Y3Ru4Si12 in Cmce was studied in r²SCAN, where its yttrium 4d occupation number per atom equals 2.2, its centroid of the occupied Y 4d PDOS (EF = 0) equals -3.69 eV, its ruthenium 4d occupation number per atom equals 7.6, its centroid of the occupied Ru 4d PDOS (EF = 0) equals -3.29 eV, its silicon 3p occupation number per atom equals 2.7 and its centroid of the occupied Si 3p PDOS (EF = 0) equals -4.60 eV.
CaFe4(PO4)4 in P-1 was studied in HSE06, where its magnitude of the largest Fe magnetic moment within atomic spheres equals 3.93 μ_B and its magnitude of the largest O magnetic moment within atomic spheres equals 0.13 μ_B.
Within HSE03, AlN in F4̄3m, #216 (+2% equibiaxial strain in (001), other strain components zero) is found to have a calculated minimum direct band gap of 4.904 eV. As measured, AlN (F-43m) has a smallest direct gap of 5.93 eV (film, spectroscopic ellipsometry).
MgHgS₂ in R3̄m, #166 was studied in HSE06, where its calculated min. direct gap equals 3.02 eV.
Pd12Au6Sb in R-3 was studied in r²SCAN, where its D(EF) with spin-orbit interaction equals 0.58 per eV per atom.
Within r2SCAN+rVV10, K₃PmTb₂Te₆ in C2/m, #12 (remark: 4f levels left out) is found to have a convex hull distance ΔE_hull of 1 meV atom⁻¹, a ρ of 5.25 g/cm^3 and a DFT+SOC formation energy of -1.652 eV per atom.
Ca₂Mg₃Zn in R3̄m, #166 was studied in r²SCAN, where its Ca 3d partial density of states at the Fermi level per eV per Ca atom equals 0.84 and its Zn 3d partial density of states at the Fermi level per eV per Zn atom equals 0.004.
Within r2SCAN+rVV10, NpO₂(NO₃)₂·3H₂O in P1̄, #2 is found to have an absolute value of the spin moment μS at the Np site (SOC included) of 0.73 μ_B and a total ms (with SOC) of 0.93 μB per formula unit.
Li₂GeO₃ in Cmc2₁, #36 was studied in r²SCAN, where its n-type DOS effective mass equals 0.54 m_e, its CB effective density of states at 300 K equals 9.9e+18 cm⁻³, its energy difference between the first and second conduction bands equals 3.29 eV, its effective mass of holes equals 3.8 m_e, its mdh* equals 7.6 m_e and its valence band effective density of states Nv at 300 K equals 5.2e+20 cm⁻³.
Within r2SCAN+rVV10, alpha-La₂S₃ is found to have a formation energy from the elements of -2.5 eV per atom. In experiments on La2S3 (Pnma), the formation enthalpy is -1287 kJ/mol (orthorhombic).
Bi₈In₄Nb₃ReO₂₈ in P1, #1 was studied in r²SCAN, where its bulk modulus equals 91 GPa.
Ti₄GaP in P4/mcc, #124 was studied in r²SCAN, where its bulk modulus equals 143 GPa.
quadruple perovskite CaCu3Mn4O12 in Im-3 was studied in r2SCAN+U, where its frequency of the uppermost O NQR line equals 1.66 MHz.
N_Si in α-Si₃N₄ in P31c, #159 (Wyck. 6c, x/a = 0.08, y/b = 0.51, z/c = 0) was studied in r2SCAN with HSE06 band edges (remark: further charges may be stable), where its number of unpaired spins in charge state +1 equals 0.00, its number of unpaired spins in charge state 0 equals 1, its number of unpaired spins in charge state -1 equals 0.00, its number of unpaired spins in charge state -2 equals 1 and its number of unpaired spins in charge state -3 equals 0.00.
Sr₂CuZn₂Sb₃ in P6₃/mmc, #194 (under 0.5 GPa pressure) was studied in GAM, where its volume equals 28 A^3/atom.
Within r²SCAN, SrPd₂In₅ in Immm, #71 is found to have a Sr 4d partial density of states at the Fermi level per eV per Sr atom of 0.27, a Pd 4d partial density of states at the Fermi level per eV per Pd atom of 0.15, an In 5s partial density of states at the Fermi level per eV per In atom of 0.046 and an In 5p partial density of states at the Fermi level per eV per In atom of 0.27.